Computed values

- LaTi₂Zn intermetallic [P4/mmm, No. 123], lattice parameters set to LaSc₂Zn values: DFT (PBEsol) (remark: doubtful) density of states within about 0.2 eV of the Fermi level 1.372 states/eV per atom
- silver bismuth oxide (Ag₃BiO₆) [Cmmm, No. 65]: r2SCAN meta-GGA density of states within about 0.2 eV of the Fermi level 0.780 states/eV per atom
- Co2FeAl [Fm-3m]: DFT-LDA density of states within about 0.2 eV of the Fermi level 0.384 states/eV per atom, mean Fermi velocity 4.710 10⁵ m/s, spin polarisation near the Fermi level 19.69 %, largest spin moment on one atom 2.632 μB [measured: CoFe0.5Al0.5 (Pm-3m): ordered moment = 2.68 μB (film, 10 nm, for Fe, 300 K, XMCD sum rules)]
- YPt5 [F-43m]: r2SCAN+SOC density of states within about 0.2 eV of the Fermi level 0.808 states/eV per atom
- V₃In intermetallic [P4/mmm, No. 123], lattice parameters set to Nb₃In values: HISS density of states within about 0.2 eV of the Fermi level 0.878 states/eV per atom, mean Fermi velocity 3.829 10⁵ m/s
- Zr₃S₄Te₂ [P3̄m1, No. 164]: MS-PBEl density of states within about 0.2 eV of the Fermi level 0.237 states/eV per atom
- In₃BN₂P₂ [P3m1, No. 156], (0001) biaxial strain, ε = -2.4%: MS1 density of states within about 0.2 eV of the Fermi level 0.112 states/eV per atom, energy relative to the unstrained cell 12.82 meV/atom, mean in-plane stress, positive in tension -4.683 GPa
- Ca₄NiCu₃ intermetallic [Pmm2, No. 25]: r2SCAN meta-GGA density of states within about 0.2 eV of the Fermi level 0.421 states/eV per atom